First-principles data

* AgGeON in Pmc2$_1$: HSE κ$_{lat}$ (a axis, 300 K, HSE06 BTE) 21.00 W/m·K, b-axis lattice thermal conductivity at 300 K (HSE06, phonon BTE) 10.50 W/m·K, κ$_L$,c (300 K, BTE, HSE06) 14.24 W/m·K, thermal-conductivity-weighted median phonon mean free path at 300 K from HSE06 BTE calculations 47.8 nm, average lattice thermal conductivity without isotope scattering at 300 K from the Boltzmann transport equation using HSE06 15.56 W/m·K, τ$_{4ph}$⁻¹/τ$_{tot}$⁻¹ for heat-carrying phonons at T = 300 K (HSE06, Boltzmann equation) 13.8 %
* crystalline Ti$_3$NbN$_4$/a-HfSiO$_4$, with 4.5 interfacial O atoms per nm²: r²SCAN with HSE06 band edges (remark: a learned potential made the glass; doubtful) Schottky barrier to the valence band 3.327 eV
* C$_{11}$H$_{10}$F$_3$IN$_2$O$_3$S in P$\bar{1}$: r²SCAN+rVV10 V/N 11.4 Å³/atom
* CsRbCaBr$_4$ in I4mm: r²SCAN+rVV10 energy spacing of the two uppermost valence bands 0.00 eV
* Ba$_3$SrY$_2$Sb$_2$O$_{12}$ in R3: r²SCAN stiffness coefficient c$_{11}$ 229 GPa, stiffness coefficient c$_{12}$ 107 GPa, stiffness coefficient c$_{13}$ 93.6 GPa, stiffness coefficient c$_{33}$ 230 GPa, stiffness coefficient c$_{44}$ 71.6 GPa, stiffness coefficient c$_{14}$ -1.2 GPa
* In2Al4As3P3 in P3m1, +1.5% biaxial strain in the (0001) plane, other dimensions held: optPBE-vdW directionally averaged hole effective mass (harmonic mean) 0.243 mₑ
* vacancy-ordered double perovskite Cs$_2$TeI$_6$: r²SCAN+rVV10 EFG tensor eigenvalue V$_{zz}$ for Cs 0.00 ×10²¹ V/m², EFG tensor eigenvalue V$_{zz}$ for Te 0.00 ×10²¹ V/m², EFG tensor eigenvalue V$_{zz}$ for I 60.3 ×10²¹ V/m², electric field gradient asymmetry η at the iodine nucleus 0.00, unsigned quadrupole coupling constant (QCC) of I 1003 MHz, highest pure quadrupole resonance frequency of iodine 301 MHz
* GaAlSb2 in I-42d, Si on Al's site: r²SCAN+rVV10 with HSE06 band edges ZPL position for hole capture by a center of charge -1 1.14 eV
* SrMgZn$_2$O$_4$ in Cm: r²SCAN calculated density 4.66 g/cc, cohesive energy 4.42 eV/atom
* WCo$_2$Ni in P4/mmm: SOGGA (remark: doubtful: the average over energy may be far from the value at the Fermi level itself, and can even change the other way) electronic DOS in a window of about ±0.2 eV centered on the Fermi energy 0.511 states/eV per atom
* Mg$_2$YN in R$\bar{3}$m: GGA-PBEsol V/N 18.7 Å³/atom
* RhIr$_2$Al$_8$ in Immm: r²SCAN Rh 4d electron count per atom (filled states) 8.5, band center ε_4d − E$_F$ of occupied Rh states -3.30 eV, Ir 5d electron count per atom (filled states) 8.2, band center ε_5d − E$_F$ of occupied Ir states -3.74 eV, Al 3p electron count per atom (filled states) 2.1, band center ε_3p − E$_F$ of occupied Al states -4.70 eV
* half-Heusler MgCuBi: PBEsol + spin-orbit coupling electron-phonon resistivity at 300 K 18.0 μΩ-cm
* Ni$_2$In$_3$(0001)/Co$_2$AlSi$_2$(0001) interface: r²SCAN+rVV10 work of interfacial separation 2.06 J/m2, smallest cross-interface atomic separation 2.37 Å, work function of the film minus that of the substrate -0.75 eV
* Mg$_4$Ni$_2$Sn$_5$ in P2/m: r²SCAN real part of the relative permittivity at 633 nm -15, imaginary dielectric function ε$_2$(633 nm) 23
* BiP$_5$ in P2$_1$/m, free carriers (electrons): HSE06 + spin-orbit coupling S (900 K, doping 1e+18 cm⁻³) -8 uV/K, S (900 K, doping 1e+19 cm⁻³) -12 uV/K, S (900 K, doping 1e+20 cm⁻³) -47 uV/K, S (900 K, doping 1e+21 cm⁻³) -79 uV/K
* RbPb$_2$NpI$_8$ in P2/m: r²SCAN+U calculated minimum direct band gap 2.57 eV, calculated electronic band gap E$_g$ with SOC included 1.66 eV
* Hf$_{12}$Nb$_{37}$Ge$_{23}$ in Pm: r²SCAN calculated density 9.44 g/cc, formation energy ΔE$_{cp}$ relative to the most competing phases 22 meV atom⁻¹, cohesive energy 6.16 eV/atom, Fermi-level density of states 0.36 per eV per atom
* Ba4MgSi2N6 in Fddd, O on N's site, site 32h at 0.09 0.37 0.44: r²SCAN with HSE06 band edges (remark: further charges may be stable) (+1/0) level relative to the valence band maximum 2.53 eV, (+1/0) level's depth below the conduction band minimum 0.02 eV
* As2TeSe2 in C2/m: r²SCAN+rVV10 shifted to the HSE06 gap index of refraction at 589 nm along a principal axis tilted 37° from a 4.50, index of refraction at 589 nm for light polarized 42° from the c-axis 5.50, refractive index n along [010] at λ = 589 nm 6.02
* NaLi$_2$MnO$_4$ in Pmn2$_1$: r²SCAN+U V/N 11.3 Å³/atom
* MgCuAs in I41md: MACE-MPA-0 (machine-learned potential) V/N 18.3 Å³/atom [experiment: MgCuAs (P4/nmm): volume = 16.31 Å³/atom (diffraction)]
* Ir4Co in R-3m, (0001) surface, 10.8 Å film: PBEsol+SOC surface energy 2.62 J/m2
* Li2PtO3 in C2/m: r²SCAN+rVV10 (remark: doubtful) directionally averaged hole effective mass (harmonic mean) 4.056 mₑ